Calculated properties

At the LDA level, rhombohedral VRuCoSi3 (#160) (external pressure of 12 GPa) shows a calculated bandgap energy of 0.00 eV.
According to HISS+SOC, monoclinic Ca3V2O8 (#12) has a calculated minimum direct band gap of 6.002 eV. Measurements on Ca3V2O8 (R3c) find a band gap of 3.55 eV (powder, UV-vis diffuse reflectance).
According to r2SCAN, Mg2IrIn (P63/mmc) has a minimum Ir–In interatomic distance of 2.67 angstrom and a minimum Mg–Ir interatomic distance of 2.72 angstrom.
According to r2SCAN, rhombohedral InB2Al4N7 (#160) has a ΔE_f of -0.99 eV per atom.
According to r²SCAN and HSE06, ErCu3O2(SeO3)2Cl (Pmmn) has a largest ω_LO among the polar modes of 824 cm-1.
At the r2SCAN level, tetragonal BaCu4Ga4 (#87) shows a size of the Cu NMR quadrupolar coupling C_Q of 21.8 MHz, a Cu NQR frequency ν_NQR (highest line) of 10.9 MHz, an EFG tensor eigenvalue V_zz for Ga of -4.25 ×10²¹ V/m², an asymmetry parameter η of the Ga EFG tensor of 0.37, a size of the Ga NMR quadrupolar coupling C_Q of 17.6 MHz and a Ga NQR frequency ν_NQR (highest line) of 8.98 MHz.
According to r²SCAN+U, rhombohedral CoIn2SnO6 (#146) (T = 600 K) has a phononic part of the thermal conductivity of 4.6 W/mK, an isotopically pure κ_ph of 4.6 W/mK, a lattice thermal conductivity at a grain size of 100 nm of 3.2 W/mK, a thermal diffusivity α (lattice only) of 1.4 mm²/s, a heat capacity at constant volume (C_v) of 3.22 MJ/(m³ K) and a mode-heat-capacity-weighted average anharmonic linewidth as a percentage of frequency of 3.9.
According to r²SCAN+U+rVV10, ZnTiF6 (R-3) has a density of 3.87 g/cc and a formation energy ΔE_cp relative to the most competing phases of -46 meV per atom.
At the r2SCAN level, Rb2C3O3N3H (Cmcm) shows an EFG tensor eigenvalue V_zz for Rb of 1.52 ×10²¹ V/m², an asymmetry parameter η of the Rb EFG tensor of 0.99, a size of the Rb NMR quadrupolar coupling C_Q of 4.92 MHz, a Rb NQR frequency ν_NQR (highest line) of 2.83 MHz, an EFG tensor eigenvalue V_zz for H of 3.05 ×10²¹ V/m² and an asymmetry parameter η of the H EFG tensor of 0.17.
According to LDA, tetragonal WTiO4 (#109) (biaxial ε_∥ = +2.4%, (001) plane) (remark: doubtful: the average over energy may be far from the value at the Fermi level itself, and can even change the other way) has a mean density of states in a window of roughly ±0.4 eV centred on E_F of 0.495 states/eV per atom.
According to the study of a defect (r²SCAN+rVV10, against HSE06's band edges), the point defect H_i in monoclinic PdSeS (#14) has a ΔE_f of the defect at midgap under optimal growth conditions for its formation of 1.34 eV.
According to r²SCAN+rVV10, melt-quenched amorphous (HfO2)0.582(TiO2)0.209(Ta2O5)0.099(ZrO2)0.11 (remark: a learned potential made the glass) has a mean Born charge of Hf of 5.18 e, a mean Born charge of O of -2.51 e, a mean Born charge of Ta of 5.89 e, a mean Born charge of Ti of 4.93 e and a mean Born charge of Zr of 5.19 e.
According to r²SCAN+rVV10, triclinic CuOs2F12 (#2) has a magnitude of the Cu spin magnetic moment with spin-orbit coupling of 0.74 μB and a magnitude of the Os spin magnetic moment with spin-orbit coupling of 1.25 μB.
At the r²SCAN+U level, triclinic MnFe(BO3)2 (#2) shows a net magnetic moment μ of 0.10 μ_B/atom.
At the HSE06 level, a (110)-oriented surface of cubic Cs2AgIrCl6 (#225) (film thickness 14.2 Å) shows a surface ionization potential (IP) of 6.39 eV.
At the r2SCAN level, Ba2NiZn2 (R-3m) shows a mean atomic volume of 30.2 Å³ per atom.